First-principles data

Calculations on Mn2HfWO8 [Cmmm] with r2SCAN+U yield an rms displacement u_rms of Mn along [100] at T = 298 K of 0.058 Å, a r.m.s. amplitude of vibration of manganese parallel to the b axis at 298 K of 0.082 Å, an rms displacement of Mn along c at 298 K of 0.057 Å, an rms displacement u_rms of Hf along [100] at T = 298 K of 0.058 Å, a r.m.s. amplitude of vibration of hafnium parallel to the b axis at 298 K of 0.106 Å and an rms displacement of Hf along c at 298 K of 0.053 Å.
Calculations on RbAu₂SbSe₄ [I222, no. 23] with r2SCAN+rVV10 yield a Sb quadrupolar coupling magnitude of 19.8 MHz, a maximum antimony nuclear quadrupole resonance (NQR) frequency of 5.62 MHz, an EFG Vzz (Se) of 39.5 ×10²¹ V/m² and an EFG asymmetry parameter η at the Se site of 0.93.
With r2SCAN, we obtain for the C-Ga pair (C_O–Ga_Al) in alpha-alumina a binding energy Eb for C_O⁰ + Ga_Al⁰ -> (C_O–Ga_Al)⁰ (positive = bound) of 0.34 eV.
Calculations on Rb₃Au₂TlSb₂ [Pm, no. 6] with r2SCAN+rVV10 yield a cell volume per atom of 34.5 Å^3/atom.
Calculations on MgNiIr [Imma] with r2SCAN yield a shortest Ni–Ni bond length of 2.40 Å, a shortest Ni–Ir bond length of 2.49 Å and a shortest Mg–Ir bond length of 2.86 Å.
With r2SCAN, we obtain for SrZrO3 [C2/m] an average Bader charge of Sr of 1.60 e, an average Bader charge of Zr of 2.62 e and an average Bader charge of O of -1.41 e.
With r2SCAN, we obtain for LaSc₄Mg₅ [P4/mmm, no. 123] a cell volume per atom of 24.9 Å^3/atom.
With r2SCAN+rVV10 with HSE06 band edges, we obtain for the ZrN(100)–single-layer TiS₃ interface (remark: the sheet didn't stay whole; this method failed a lab check: a barrier's change between two contacts, against spectra) an Ec − EF at the interface of 0.134 eV and an EF − Ev at the interface of 0.982 eV.
Calculations on La2NiO4 [I4/mmm] (+1.8% shear strain between [100] and [001]) with PBEsol+DMFT (remark: not the ground state) yield a largest long-lived d-shell local moment in the paramagnetic state of 1.826 Bohr magnetons and a maximum equal-time d-shell moment of 1.881 Bohr magnetons.
Experiment gives GeTe (R3m) a formation enthalpy of -0.257 eV per atom (at 298 K). Calculations on rhombohedral germanium telluride with BEEF-vdW yield a ΔHf of -0.10 eV/atom.
Calculations on CaGaAsO [P6₃mc, no. 186] (+0.75% shear strain between [0001] and [1-100]) with HSE06 yield a calculated bandgap energy of 2.43 eV.
Measurements on CaMgSiO4 (Pnma) find a formation enthalpy of -2261.9 kJ/mol (298 K). Calculations on calcium magnesium orthosilicate olivine with BEEF-vdW yield a ΔHf of -3.01 eV/atom.
With PET-OMat-S (machine-learned potential), we obtain for CaAgZnSi₂ [I-4m2, no. 119] (+3% biaxial strain in the (001) plane, other dimensions held) a lowest zone-centre optic mode frequency (negative when imaginary) of 69.96 cm^-1.
As measured, BaSr2Mn2Si4O14 (C2) has a = 14.59, b = 7.769, c = 5.141 Å (diffraction structure determination, on the paper's own axes). Calculations on BaSr₂Mn₂Si₄O₁₄ [C2, no. 5] with HSE06 yield a cell parameter a of 14.66 Å, a lattice parameter b of 7.784 Å and a lattice constant c of 5.169 Å.
Experiment gives BaCuTeF (P4/nmm) a band gap of 2.3 eV (298 K, bulk sample). Calculations on BaCuTeF [P4/nmm, no. 129] with rVV10 yield a calculated lowest direct bandgap of 0.94 eV.
Calculations on Al2S2Se [Imm2] with MACE-MPA-0+D3(BJ) (machine-learned potential) yield a cell volume per atom of 22.2 Å^3/atom.
With r2SCAN, we obtain for Ni₂IrTe₄ [C2/m, no. 12] a Fermi-level DOS projected onto Ni 3d orbitals (per eV per Ni atom) of 0.67, a Fermi-level DOS projected onto Ir 5d orbitals (per eV per Ir atom) of 0.38, a Fermi-level DOS projected onto Te 5s orbitals (per eV per Te atom) of 0.038 and a Fermi-level DOS projected onto Te 5p orbitals (per eV per Te atom) of 0.40.
With r2SCAN+U, we obtain for Ni₂FeSbO₆ [R3, no. 146] (at 600 K) a κL along a of 6.2 W m-1 K-1, a lattice thermal conductivity κl in the b direction of 6.2 W m-1 K-1 and a c-axis phonon thermal conductivity kph of 6.4 W m-1 K-1.
Calculations on ScIrO₄ [P2₁/c, no. 14] with r2SCAN yield a K0 of 193 GPa.
With r2SCAN, we obtain for Ir in dilute solid solution in Nb₅Te₄ [I4/m, no. 87] (remark: it replaces Nb) an E_sol at the solubility limit of 2.34 eV and a ΔV of 5.2 Å³ per solute atom.
With HSE06, we obtain for Ti₂VC₃ [Immm, no. 71] a near-Fermi-level density of states (DOS, window half-width ≈ 0.2 eV) of 0.243 states/eV per atom, a modulus of rigidity (Hill average) of 225.9 GPa, an aggregate Young's modulus Y (VRH) of 541.5 GPa, a polycrystalline Poisson's ratio ν (Hill average) of 0.199, a longitudinal sound speed in the polycrystalline material of 10.62 km s⁻¹ and an isotropic aggregate VS of 6.511 km s⁻¹.
Calculations on Ta2Fe [I4/mmm] with r2SCAN yield a magnitude of ms(Ta) with SOC of 0.25 Bohr magnetons, a magnitude of ms(Fe) with SOC of 1.80 Bohr magnetons and a total spin magnetization with SOC of 0.85 μB per formula unit.
Calculations on CuGeF₆ [P-1, no. 2] with HSE06 yield a cell parameter a of 4.994 Å, a lattice parameter b of 5.154 Å, a lattice constant c of 5.210 Å, a ρ of 4.136 g/cm^3, a mean distance to the closest neighbouring atom of 1.813 Å and a smallest first-neighbour distance of copper of 1.936 Å.
Calculations on Rb₄MoF₁₀ [Cm, no. 8] with r2SCAN shifted to the HSE06 gap yield a calculated absorption onset energy minus bandgap of 0.01 eV, a direct absorption onset at α = 10 μm⁻¹ of 2.81 eV, a direct absorption coefficient at 589 nm of 0.00 per μm and a theoretical maximum power conversion efficiency of a 0.5 μm thick solar cell from direct absorption of 5.2 %.
With r2SCAN+rVV10, we obtain for GdNpCl₆ [C2, no. 5] a magnetic moment per atom of 0.00 μ_B/atom.
Calculations on Ca2PdCuP2 [P-6m2] with r2SCAN yield a cell volume per atom of 19.2 Å^3/atom.
Calculations on amorphous Si38Se62 with r2SCAN with HSE06's shift (remark: a learned potential made the glass; this method failed a lab check: Tauc gap, between like materials) yield a calculated optical band gap (Tauc) of 2.511 eV.
Calculations on Ca₂Cu₂ThS₅ [C2/m, no. 12] with r2SCAN yield an E above hull of 58 meV atom⁻¹, a cohesive energy of 4.97 eV/atom, a ρ of 4.67 g/cm^3 and a formation energy per atom including spin-orbit coupling of -1.698 eV/atom.
With r2SCAN+U, we obtain for CeNiPuO₆ [P-31c, no. 163] a magnetic polarization J of 0.39 T.
Calculations on NbNi4Al5 [P4/mmm] with r2SCAN yield a calculated bandgap energy of 0.00 eV.
With r2SCAN, we obtain for AgGa₂ [P-3m1, no. 164] a L* of 91, an a* of 1, a CIE b* of -3 and a C*ab of 3.
Measurements on ZnS (P63mc) find a C33 of 140 GPa (single crystal, ultrasonic), a C44 of 28.6 GPa and a C66 of 32.4 GPa. Calculations on 2H-zinc sulfide with r2SCAN yield an elastic constant C33 of 150 GPa, an elastic constant C44 of 29.3 GPa and an elastic constant C66 of 34.1 GPa.